First-principles data

NaTl-type NaIn / the RPA on formation and cohesion (on PBEsol's orbitals) / cohesive energy by the RPA: 1.85 eV per atom
CdCl2-type CdBr2 [R-3m], +1.5% uniaxial strain along [11-20] / r²SCAN+D3(BJ) / mean electron mass: 0.29 electron masses
Rh₂CrSn [Fm-3m, #225] / DFT (r2SCAN) / energy of formation: -0.4 eV per atom
Mg2MnTiO6 [R3] / DFT-PBE / density: 4.03 g/cm³ / energy above competing phases: 16 meV/atom / cohesive energy: 5.62 eV/atom
Ti₃Co₅B₂ [P4/mbm, #127] / DFT (r2SCAN) / size of the spin polarisation at Fermi level: 82 %
Ba₂HgBr₆ [Fm-3m, #225] / DFT (r2SCAN) / computed Kane energy of the transition across the least direct gap: 0.00 eV
LiBrO₃·H₂O [P1, #1] / rev-vdW-DF2 / density: 2.71 g/cm³
Cd4Se2STe [Pmm2] / PET-MAD-S 1.6 (machine-learned potential) / energy of formation: -0.7 eV per atom
TiTaB₄ [P6/mmm, #191] / DFT-PBEsol / phonon-limited resistivity at 300 K along the best direction: 5.07 μΩ cm / ratio of the highest to the lowest resistivity by direction: 1.01 / phonon-limited resistivity at 77 K by Ziman's formula: 0.33 μΩ cm / rise of the phonon-limited resistivity with temperature at 300 K: 0.50 % per K / Drude lifetime of the electrons at 300 K: 19.5 fs / plasma energy in PBEsol: 7.03 eV
AlB2-type ZrB2 [P6/mmm], at 10 GPa / DFT (r2SCAN) / volume: 10 Å³ per atom [expt.: ZrB2 (P6/mmm) at ambient pressure: volume 10.18 Å³/atom (diffraction)]
Ru₂Al₃ [I4/mmm, #139] / DFT-PBE / volume: 14 Å³ per atom
ordered K₀.₅Li₀.₅I [P4/mmm, #123] / HSE06@PBE / computed band gap: 4.3 eV